Formula, Space group, Case, Functional, Remark, Result, experiment
columbite-type zinc metavanadate, -, -, DFT-r2SCAN, -, calculated energy gap 2.45 eV, "ZnV2O6 (C2/m): band gap = 2.09 eV (powder, diffuse reflectance)"
Ti5Nb4Ir, P4/mmm, -, DFT-HSE06, doubtful: it relaxed to a cell whose proportions differ from the given one's by over 8%, calculated energy gap 0.00 eV, -
tetragonal Al4 C1 N2 S1, I-42m, -, DFT-r2SCAN, -, G_Hill 100.3 GPa; Young's modulus (Voigt–Reuss–Hill average) 248.9 GPa; elastic stiffness coefficient c11 249.7 GPa; elastic stiffness coefficient c12 115.8 GPa; elastic stiffness coefficient c13 120.8 GPa, -
NaPb2AcS4, I4/mmm, -, r2SCAN+rVV10, -, splitting of the top two valence bands 0.22 eV, -
tetragonal Pd2 W1, I4/mmm, -, DFT-r2SCAN, "metallic, and in good metals electrons carry most of the heat", ratio of bulk to shear moduli (K/G) 2.37; compressional wave velocity 4.93 km/s; vt 2.56 km/s; average sound speed v_avg 2.87 km/s; Debye temperature θD 346 K; amorphous limit of the lattice thermal conductivity 0.92 W m-1 K-1, -
monoclinic Bi2 Cl1 In1 Se4, C2/m, "neutral V_Bi center, 24-atom cell, chemical potentials of the pure elements", DFT-PBEsol, -, ΔEf 3.36 eV, -
ilmenite FeTiO3, R-3, -, DFT-r2SCAN, -, bulk modulus B 203 GPa, bulk modulus = 170 GPa (ilmenite)
tetragonal Zn2SiO4 (zinc silicate), I-42d, V_Zn center, r2SCAN with HSE06 band edges, further charges may be stable, E(-1/-2) - E_VBM 2.17 eV; E_CBM - E(-1/-2) 2.57 eV, -
tetragonal Mg1 Pd1 Sc2, P4/mmm, -, DFT-r2SCAN, -, CIE L* 76; redness (a*) 2; CIELAB b* 9; chroma C* 9, -
Na3LaBi2S6, C2/m, -, DFT-r2SCAN, -, band gap pressure coefficient 9.8 meV/GPa; calculated hydrostatic deformation potential of the gap (dE_g/dlnV) -0.41 eV; calculated direct-gap volume deformation potential aV -1.03 eV; K 42.1 GPa, -
monoclinic Cu1 La1 Mg1 Se3, P21/m, -, DFT-r2SCAN, -, pressure coefficient of the highest-frequency mode 6.7 cm-1/GPa; −∂ln ν/∂ln V for the topmost phonon mode 1.52; minimum Grüneisen coefficient of vibrational modes with wavenumbers of at least 50 cm-1 -0.1; K 56 GPa, -
tetragonal Hf1 Nb1 Pd1, P4/nmm, "(100)-oriented surface, 5.1 Å thick film", BEEF-vdW, doubtful: it includes the strain energy of another functional's geometry, surface energy per unit area 2.20 J/m², -
trigonal ordered In0.875Al0.125As0.375Sb0.625, P3m1, "neutral V_Sb center (site 5 of 5), 48-atom simulation cell", DFT-r2SCAN, -, average nearest-neighbor outward relaxation at the defect site -0.592 Å; maximum change in position of a host atom 1.158 Å, -
monoclinic ordered Ca3Al2Sb3.5As0.5, Pm, -, "Meep, on r2SCAN with the gap of HSE06", -, ER of the wire-grid polarizer (WGP) at 365 nm 62.3 dB; wire-grid transmission for the passed polarisation at 365 nm 57 %, -
tetragonal S2 Te1 Y2, I4/mmm, lattice fixed to that of Pr2S2Te, DFT-HSE06, -, calculated Eg^dir 1.819 eV, -
rhombohedral Ba2 O6 Sr1 Te1, R-3, for T = 300 K, DFT-r2SCAN, -, 50% thermal conductivity accumulation frequency at 100 nm grain size 133 cm^-1; 90% thermal conductivity accumulation frequency at 100 nm grain size 418 cm^-1, -
KNa2Au3SbP, R3m, -0.8% biaxial strain in the (0001) plane, DFT-r2SCAN, -, frequency of the lowest Γ-point optical mode (negative values denote imaginary frequencies) 33.68 cm^-1, -
monoclinic Ba1 Ge1 P1, P21/m, -, r2SCAN+rVV10, -, DOS(EF) 0.40 per eV per atom, -
tetragonal Ba2 Pt1 Rh3 Sn4, P-4m2, -, DFT-r2SCAN, -, maximum ρλ over the transport axes 63.4 ×10⁻¹⁶ Ω m², -
tetragonal Ni3 Pt4 W1, I4/mmm, -, DFT-r2SCAN, -, density 17.44 g/cm^3; average nearest-neighbor distance 2.633 Å; lattice parameter a 3.841 Å; unit-cell edge length c 14.72 Å; Ni-site bond length averaged over the 12 nearest neighbours 2.677 Å, -
tetragonal Fe1 Ni2 Rh5, I4/mmm, -, DFT-r2SCAN, -, hyperbolic window width 0.00 eV; ⟨ε2^inter⟩ (800–2500 nm) 85, -
cubic Er1 In1 Pt4, F-43m, -, DFT-r2SCAN, -, Er 5d electron count per atom (filled states) 2.1; DOS-weighted average of E − EF over occupied Er 5d states -3.51 eV; Pt 5d electron count per atom (filled states) 8.9; DOS-weighted average of E − EF over occupied Pt 5d states -3.56 eV; In 5s electron count per atom (filled states) 1.3; DOS-weighted average of E − EF over occupied In 5s states -5.65 eV, -
rhombohedral Hg1 K4 P2, R-3m, "(11-20)-oriented surface, 5.6 Å thick film", DFT-PBEsol, -, surface EA 1.51 eV, -
trigonal Al4 Fe7 Zn1, P-3m1, -, DFT-r2SCAN, -, E_above_hull 59 meV/atom; atomisation energy per atom 4.19 eV per atom; density 6.22 g/cm^3, -